[r²SCAN+U+rVV10] NaAgCrBr6 (P312): magnetic moment at the Ag site = -0.28 μB, magnetic moment at the Cr site = 2.90 μB, magnetic moment at the Br site = -0.12 μB
[r²SCAN] Nb5Se4 (310) surface (I4/m): electron work function = 3.89 eV
[r²SCAN+U shifted to the HSE06 gap] Cd6NiO8 (Fm-3m): long-wavelength refractive index = 2.29, electronic contribution to the dielectric constant = 5.26, index of refraction n for 589 nm light = 2.48, absorption threshold for vertical transitions at α = 1 μm⁻¹ = 2.47 eV, calculated absorption threshold measured from the band-gap energy = 0.74 eV, absorption threshold for vertical transitions at α = 10 μm⁻¹ = 3.11 eV
[r²SCAN] Ti2Ni9Sn (P4/mmm): density of states at the Fermi level with spin-orbit coupling = 0.16 per eV per atom
[r²SCAN with HSE06 band edges] half-Heusler HoPdBi, C(Bi) (remark: 4f levels left out): acceptor ionization energy (0/-1) = 0.01 eV, (0/-1) defect level below the bottom of the conduction band = 0.13 eV
[r²SCAN] SrAg2S2 (I41/amd): electronic contribution to the dielectric constant = 5.73, ε_ionic = 6.39, refractive index = 2.39, birefringence magnitude = 0.006, sub-bandgap reflectance = 0.169, electronic contribution to the polarizability = 17.4 Å³ per formula unit
[r²SCAN] Ag2In2TeS3 (C2): powder SHG coefficient = 33.1 pm/V, maximum SHG coefficient d for parallel pump and harmonic polarizations = 59.4 pm/V, Miller's ratio = 0.125 pm/V
[revTPSS] orthorhombic sodium chromate: magnetic moment = 0.00 μ_B/atom
[r²SCAN] FeCo8 (I4/mmm): N(EF) = 0.72 per eV per atom
[GGA-PBEsol] Pb2SnS2Te (P-3m1), +1.2% uniaxial strain along [0001]: volume = 27.4 Å³ per atom
[r²SCAN] CaLa2In (P4/mmm): unscreened intraband plasma energy = 2.90 eV, lowest bare plasma energy over all polarisations = 1.90 eV, lowest-energy plasmon = 10.74 eV, −ε1/ε2 at 633 nm = 0.28, solar absorptivity of the opaque material = 40 %, T_lum (film thickness 10 nm) = 28 %
[r²SCAN+rVV10] BaAu2GeSe2S2 (C2), T = 600 K: phononic part of the thermal conductivity = 0.60 W/(m K), lattice thermal conductivity without isotope scattering = 0.60 W/(m K), lattice contribution to the thermal conductivity with 100 nm grains = 0.52 W/(m K), lattice thermal diffusivity = 0.38 mm²/s, volumetric heat capacity at constant volume = 1.56 MJ/(m³ K), heat-capacity-weighted anharmonic linewidth (% of frequency) = 7.2
[r²SCAN] GaV3O9 (11-2) surface (C2/c) (remark: perhaps lowered by a distortion): surface energy γ = 0.80 J/m2
[PBE0] SrCuSeF (P4/nmm), on the lattice of SrCuSF: calculated band gap = 3.62 eV; vs measured: SrCuSeF (P4/nmm): optical gap 2.8 eV (at an unstated temperature, by optical transmission, on a film)
[r²SCAN] Ni8Sn2Ge (Immm): unscreened intraband plasma energy = 4.27 eV, lowest bare plasma energy over all polarisations = 3.57 eV, lowest-energy plasmon = 14.86 eV, −ε1/ε2 at 633 nm = 0.46, solar absorptivity of the opaque material = 39 %, T_lum (film thickness 10 nm) = 34 %
[r²SCAN] YCuMnGe2 (I-4m2), -0.75% axial strain in the [110] direction: volume = 17.4 Å³ per atom
[r²SCAN] CrPd4Pt3 (Immm): abs(m_spin) on Cr (SOC) = 3.12 μB
[TM] FrCuO2 (100) surface (Cmcm), film 13.7 angstroms in thickness (remark: doubtful: it includes the strain energy of another functional's geometry): surface energy γ = 0.25 J/m2
[r²SCAN] VNiAl (Cmcm): ΔHf = -0.45 eV/atom
[r²SCAN+rVV10] Y2CuSb4 (P-4m2): PDOS(EF) of yttrium 4d orbitals per eV per atom of Y = 0.26, PDOS(EF) of copper 3d orbitals per eV per atom of Cu = 0.11, PDOS(EF) of antimony 5s orbitals per eV per atom of Sb = 0.026, PDOS(EF) of antimony 5p orbitals per eV per atom of Sb = 0.34
[r²SCAN+rVV10] C14H20CaO2 (Fdd2): volume = 8.8 Å³ per atom
[HSE06] ScZr2TaC4 (P2/m): bandgap calculated with spin–orbit coupling (SOC) = 0.00 eV
[r²SCAN] Rb2NiSe3 (Pnma): volume = 29.9 Å³ per atom
[r²SCAN] TaRhPt2 (Amm2): mean atoms-in-molecules (AIM) basin volume for Ta = 11.9 Å^3, mean atoms-in-molecules (AIM) basin volume for Rh = 15.0 Å^3, mean atoms-in-molecules (AIM) basin volume for Pt = 16.9 Å^3
[HSE06] GeV2O4F2 (Pnma): electronic contribution to the dielectric constant = 3.50, refractive index = 1.87, birefringence magnitude = 0.037, sub-bandgap reflectance = 0.092, electronic contribution to the polarizability = 11.2 Å³ per formula unit
[HSE06] Y3Ti4O12 (Pnma): calculated Eg^dir = 1.59 eV
[r²SCAN+rVV10] amorphous Si71La20B9 oxynitride with 11% N (remark: a learned potential made the glass): dens. = 3.370 g/cm3, elastic modulus (E) = 76.609 GPa, avg. CN of cations = 4.505, avg. bond length = 1.910 angstrom, formation energy per atom = -2.869 eV/atom
[GGA-PBEsol] Cd3ZnSe4 (P-4m2) (remark: doubtful): ε(0) = 12.4
[r²SCAN+rVV10] Cs3TiF7 (P4/mbm): magnetic moment = 0.00 μ_B/atom
[the RPA on the bulk modulus (on r²SCAN's orbitals)] cotunnite-type zirconia: B0 (RPA) = 255 GPa; vs measured: bulk modulus 332 GPa (cotunnite, high-pressure phase)
[r²SCAN] Zr4Ga2CN (P-3m1): Zr–N nearest-neighbor distance = 2.28 angstrom, Zr–C nearest-neighbor distance = 2.29 angstrom, Zr–Ga nearest-neighbor distance = 2.93 angstrom
[PBE0] bixbyite indium oxide: elastic stiffness c33 = 262 GPa, elastic stiffness c44 = 67.2 GPa, elastic stiffness c66 = 67.2 GPa